GW (G0W0@r2SCAN) run on trigonal Ca2NiMnO6 in P312 finished: theoretical E_g (direct) = 3.02 eV, theoretical electronic band gap E_g with SOC included = 2.83 eV, VBM splitting between the two spin channels = 0.49 eV, abs(E_CBM↑ − E_CBM↓) = 0.00 eV, quasiparticle renormalization factor Z at the VBM = 0.69, Z factor at the conduction band edge = 0.69
HSE06 run on monoclinic InGeO3 in C2/c finished: theoretical E_g (direct) = 2.87 eV, theoretical electronic band gap E_g with SOC included = 2.87 eV
HSE06 run on InGa4As4P in R3m finished: theoretical E_g (direct) = 1.31 eV
HSE06 run on triclinic C4H12N4O7Zn in P-1 finished: theoretical E_g (direct) = 5.30 eV, theoretical electronic band gap E_g with SOC included = 5.22 eV
HSE06 run on orthorhombic Sr2VMoO6 in Pmmm finished: theoretical E_g (direct) = 0.66 eV
HSE06 run on In2O3 in C2/m finished: theoretical E_g (direct) = 2.59 eV, theoretical electronic band gap E_g with SOC included = 2.52 eV [measured: In2O3 (cubic bixbyite, Ia-3): band gap = 2.7 eV (single crystal, photoemission), optical gap = 3.75 eV]
r2SCAN+rVV10 run on triclinic BaGa2SiSe6 in P1 finished: theoretical E_g (direct) = 2.70 eV [measured: BaGa2SiSe6 (alloy, R3): band gap = 2.88 eV]
HSE06 run on Rb3NbSe4 in I-43m finished: theoretical E_g (direct) = 2.61 eV, theoretical electronic band gap E_g with SOC included = 2.54 eV